Q: What does DFT (r2SCAN) give for KYb(SO4)2 (P-1)?
A: The field gradient Vzz (K) is -2.07 ×10²¹ V/m², the field gradient's asymmetry (K) is 0.87, the quadrupole coupling size (K) is 3.02 MHz and the highest NQR line (K) is 1.69 MHz.

Q: What does DFT (r2SCAN) give for Co7Pd (P-6m2)?
A: The log moment slope with log volume is 0.43 and the hydrostatic bulk modulus is 218 GPa.

Q: What does r²SCAN+rVV10 shifted to the HSE06 gap give for Fr2NpS3 (C2/c)?
A: The refractive index at long wavelengths is 2.09, the electronic permittivity is 4.39, the refractive index at 589 nm is 2.37, the birefringence at long wavelengths is 0.262, the birefringence at 589 nm is 0.757 and the onset of direct absorption at 1 per μm is 2.33 eV.

Task: estimate the DFT (r2SCAN) result for Hf5Zr3 (Pmm2).
Answer: plasma frequency 3.82 eV, rms Fermi velocity 4.41 ×10⁵ m/s, resistivity times mean free path 15.5 ×10⁻¹⁶ Ω m², lowest plasma frequency 3.41 eV, highest plasma frequency 4.07 eV and resistivity times mean free path along best axis 12.7 ×10⁻¹⁶ Ω m²

Q: What does HSE12s give for PbSiP2 (I-42d) (same cell size and shape as CdSiP2)?
A: The computed band gap is 0.0 eV.

Q: What does DFT (r2SCAN) give for dolomite CaMg(CO3)2 (R-3)?
A: The band gap's slope at 300 K is -1.30 meV/K, the band gap's zero point shift is -1139 meV, the band gap's shift at 300 K is -1350 meV, the band gap's change from 0 to 300 K is -211 meV and the mean electronic permittivity is 2.70.

Task: estimate the HSE06+D3 result for C18H10Cl2O2Se2 (P-1).
Answer: computed smallest direct gap 1.933 eV

Q: What does DFT-PBEsol give for hcp cobalt metal (P6_3/mmc) (+2% uniaxial strain parallel to [1-100])?
A: The net moment is 1.6 μB/atom.
Experimentally, unstrained Co (P63/mmc) has a saturation moment per atom of 1.72 μB (single crystal, Magnetization curves down to 2.4 K).